Computed values

tetragonal ScAu4 [I4/m]
functional: GGA-PBE
bulk modulus: 131 GPa

ZnGeN2 [R-3m], +0.5% biaxial strain in the (0001) plane
functional: GGA-PBEsol
bulk modulus: 209 GPa

V3Re [Pm-3n]
functional: GGA-PBE
bulk modulus: 230 GPa

orthorhombic VNiB [Pnma]
functional: GGA-PBE
bulk modulus: 261 GPa

rhombohedral Cu2ScGaO4 [R-3m], 1/1 SL
functional: MACE-MPA-0 (machine-learned potential)
bulk modulus: 131 GPa

rock-salt RbH [Fm-3m]
functional: GGA-PBE
bulk modulus: 11 GPa
experiment: bulk modulus = 10 GPa (powder, high-pressure X-ray diffraction)

half-Heusler MgNiBi [F-43m]
functional: GGA-PBEsol
bulk modulus: 76 GPa

trigonal ZnHgSe2 [P3m1]
functional: PET-OMat-S (machine-learned potential)
bulk modulus: 47 GPa

tetragonal Pt3Ga [I4/mcm]
functional: PET-OMAD-S (machine-learned potential)
bulk modulus: 222 GPa

trigonal Zr2VN3 [P-3m1]
functional: r²SCAN
remark: doubtful
bulk modulus: 269 GPa

rock-salt LiCl [Fm-3m], at 7.5 GPa
functional: GGA-PBEsol
bulk modulus: 66 GPa
experiment: LiCl (rock salt, Fm-3m) at ambient pressure: bulk modulus = 31.68 GPa (295 K, adiabatic, ultrasonic pulse)

TiTa2Be2 [P4/mbm], no spin
functional: r²SCAN
bulk modulus: 173 GPa